DFT results

compound, space group, system, functional, remark, ω_max(Γ) [1/cm], observed
orthorhombic AlZn3, "Cmmm, orthorhombic", -, r2SCAN meta-GGA, without LO-TO splitting, 281, -
monoclinic Zn5CdSSe5, "Cm, monoclinic", strained +3.6% in shear between [001] and [010], DFT (PBEsol), without LO-TO splitting, 307, -
orthorhombic TaYN2O, "Pmc21, orthorhombic", -, HSE06 hybrid DFT, without LO-TO splitting, 950, -
cubic Co5Zr, "F-43m, cubic", -, EAM (force field), without LO-TO splitting, 447, -
orthorhombic BiAuRbCs, "Ama2, orthorhombic", with the lattice vectors of CsKAuBi, r2SCAN meta-GGA, without LO-TO splitting, 149, -
hexagonal ordered GaTe0.5S0.5, "P63mc, hexagonal", +0.8% isotropic strain within the (0001) plane, r²SCAN+D3(BJ), without LO-TO splitting, 308, -
Te, P3121, -, PET-OMat-S (machine-learned potential), without LO-TO splitting, 133, "highest zone-centre phonon = 141.1 cm⁻¹ (hexagonal (trigonal) tellurium, Raman)"
cubic Au3Sm3Sb4, "I-43d, cubic", -, r²SCAN+rVV10, without LO-TO splitting, 170, -
orthorhombic PtAgAsS2, "Cmc21, orthorhombic", -, r2SCAN meta-GGA, without LO-TO splitting, 374, -
triclinic GaAsSSe3, "P1, triclinic", -, DFT (PBEsol), without LO-TO splitting, 371, -
tetragonal SnIrCa, "P4/nmm, tetragonal", under 1.5 GPa, DFT (PBEsol), without LO-TO splitting, 214, -
Sc2Y, I4/mmm, -, DFT (PBEsol), without LO-TO splitting, 187, -
Fe6AlGe, P4/mmm, -, DFT (PBEsol), without LO-TO splitting, 362, -
Ti5VAlC3, R3m, -, PET-OMat-S (machine-learned potential), without LO-TO splitting, 675, -
elpasolite-type N2H8NaFeF6, -, -, r²SCAN+U, has imaginary modes; without LO-TO splitting, 3494, -
monoclinic BaTeF6, "C2/m, monoclinic", with the lattice vectors of SrTeF6, SevenNet-l3i5 (machine-learned potential), without LO-TO splitting, 490, -
monoclinic In2Te5, "C2/m, monoclinic", uniaxially strained by +1.5% along [010], rVV10, without LO-TO splitting, 182, -
tetragonal Ti7HfBa8O24, "I4mm, tetragonal", -, r2SCAN meta-GGA, has imaginary modes; without LO-TO splitting, 802, -
V2Pt3, I4/mmm, -, PET-OMAD-S (machine-learned potential), without LO-TO splitting, 311, -
tetragonal Fe2Sc4O, "I4/mmm, tetragonal", -, MACE-MPA-0 (machine-learned potential), without LO-TO splitting, 428, -
orthorhombic Al3CuRu2, "Cmmm, orthorhombic", -, r2SCAN meta-GGA, without LO-TO splitting, 393, -
rhombohedral YBr3, "R-3, rhombohedral", -, r²SCAN+rVV10, without LO-TO splitting, 222, -
CuNaK2F6 elpasolite, -, -, r2SCAN meta-GGA, without LO-TO splitting, 530, -
trigonal SnCdSe, "P3m1, trigonal", -, r2SCAN meta-GGA, without LO-TO splitting, 138, -
cubic Al2FeMn, "Fm-3m, cubic", -, HSE06 hybrid DFT, without LO-TO splitting, 298, -
monoclinic Al2Ag2Mg, "C2/m, monoclinic", +1.2% isotropic strain within the (001) plane, DFT (PBEsol), without LO-TO splitting, 327, -
monoclinic Au3BiO6, "C2/m, monoclinic", -, r2SCAN meta-GGA, without LO-TO splitting, 693, -
W3VGeSi7, P4mm, -, DFT (PBEsol), without LO-TO splitting, 434, -
trigonal Ti2ZrS2Se4, "P3m1, trigonal", -, r²SCAN+D3(BJ), without LO-TO splitting, 350, -
tetragonal Mn2As, "P4/nmm, tetragonal", -, r2SCAN meta-GGA, without LO-TO splitting, 259, -
hexagonal Pd15Pt, "P-6m2, hexagonal", -, EAM (force field), without LO-TO splitting, 217, -
tetragonal Ga2CdSc3, "P4/mmm, tetragonal", -, r2SCAN meta-GGA, without LO-TO splitting, 231, -